| crystal | symmetry | experiment | functional | remark | result |
|---|---|---|---|---|---|
| tetragonal dicobalt germanide | I4/mmm | - | r2SCAN meta-GGA | - | maximum local magnetic moment 1.58 μ_B; Js 0.98 T; modulus of the electron spin polarization P(EF) 55 %; lowest energy among non-FM spin configurations, referenced to FM 50.6 meV per magnetic atom |
| monoclinic La2MgIrO6 | P21/c | ordered moment 0.6 μB (for Ir, new refinement of earlier neutron powder data) | r2SCAN meta-GGA | - | maximum local magnetic moment 0.45 μ_B; Js 0.00 T; lowest energy among non-FM spin configurations, referenced to FM -4 meV per magnetic atom |
| TbFeAl4 | Pmma | - | r2SCAN meta-GGA | 4f moments left out | maximum local magnetic moment 1.37 μ_B; Js 0.00 T; modulus of the electron spin polarization P(EF) 0.00 %; lowest energy among non-FM spin configurations, referenced to FM -34.8 meV per magnetic atom |
| Mn3FeCo4 | P4/mmm | - | r2SCAN meta-GGA | - | maximum local magnetic moment 3.13 μ_B; Js 2.172 T; modulus of the electron spin polarization P(EF) 79 %; lowest energy among non-FM spin configurations, referenced to FM 86 meV per magnetic atom |
| tetragonal Mn11Pd21 | P4/mmm | ordered moment 4 μB (for Mn, neutron diffraction) | r2SCAN meta-GGA | - | maximum local magnetic moment 4.26 μ_B; Js 0.52 T; modulus of the electron spin polarization P(EF) 16 %; lowest energy among non-FM spin configurations, referenced to FM -91 meV per magnetic atom |
| triclinic CrSi3 | P-1 | - | r2SCAN meta-GGA | the magnetic order is undecided | maximum local magnetic moment 0.29 μ_B; Js 0.01 T; modulus of the electron spin polarization P(EF) 18 %; lowest energy among non-FM spin configurations, referenced to FM 0.0 meV per magnetic atom |
| CoPd5Pb3BiSe4 | P1 | - | r2SCAN meta-GGA | the magnetic order is undecided | maximum local magnetic moment 1.73 μ_B; Js 0.07 T; modulus of the electron spin polarization P(EF) 13 %; lowest energy among non-FM spin configurations, referenced to FM 0.4 meV per magnetic atom |
| tetragonal HgNbSe3 | P4/nmm | - | r²SCAN+rVV10 | - | maximum local magnetic moment 0.22 μ_B; Js 0.00 T; modulus of the electron spin polarization P(EF) 0.00 %; lowest energy among non-FM spin configurations, referenced to FM -6 meV per magnetic atom |